Benchmark for zircon-type YAsO4 (I41/amd)

Heat capacity at 300 K
- calculated, r2SCAN, quasi-harmonic to first order, at constant pressure, with the electrons' part, if any: 110.4 J/(K mol YAsO4)
- calculated, GGA-PBEsol: 111.7 J/(K mol YAsO4)
- calculated, PBEsol, quasi-harmonic to first order, at constant pressure, with the electrons' part, if any: 111.6 J/(K mol YAsO4)
- calculated, PET-OMAD-S (machine-learned potential): 112.1 J/(K mol YAsO4)
- calculated, r²SCAN: 109.9 J/(K mol YAsO4)
- calculated, first-order quasi-harmonic phonons in HSE06 (with r2SCAN's k-mesh correction): 109.8 J/(K mol YAsO4)
- measured: 120.75 J/(mol K) (heat capacity, single crystal, 298.15 K)

Lattice constant a
- calculated, revTPSS: 7.105 Å
- calculated, revPBE: 7.211 Å
- calculated, HSE: 7.062 Å
- calculated, optB86b-vdW: 7.073 Å
- calculated, BEEF-vdW: 7.156 Å
- calculated, PBE0: 7.067 Å
- calculated, rVV10: 7.119 Å
- calculated, rev-vdW-DF2: 7.08 Å
- calculated, r2SCAN+rVV10: 7.04 Å
- calculated, GGA-PBEsol: 7.064 Å
- calculated, r²SCAN: 7.071 Å
- calculated, GGA-PBE: 7.15 Å
- calculated, r2SCANh: 7.052 Å
- calculated, LDA: 6.977 Å
- measured: 7.039 Å (chernovite, single crystal)
- measured: 7.044 Å (zircon)
- measured: 7.046 Å (single crystal, single-crystal X-ray diffraction)

Lattice constant c
- calculated, r2SCAN+D3: 6.287 Å
- calculated, PBE0: 6.286 Å
- calculated, BLYP: 6.405 Å
- calculated, GGA-PBE: 6.36 Å
- calculated, SCAN: 6.289 Å
- calculated, HSE: 6.277 Å
- calculated, r²SCAN: 6.316 Å
- calculated, r2SCAN+rVV10: 6.289 Å
- calculated, rev-vdW-DF2: 6.325 Å
- calculated, r2SCANh: 6.281 Å
- calculated, LDA: 6.23 Å
- calculated, rVV10: 6.389 Å
- calculated, revPBE: 6.367 Å
- calculated, GGA-PBEsol: 6.298 Å
- measured: 6.289 Å (single crystal, single-crystal X-ray diffraction)
- measured: 6.28 Å (H0_3 type)
- measured: 6.282 Å (tetragonal)
- measured: 6.23 Å (ZrSiO4 type)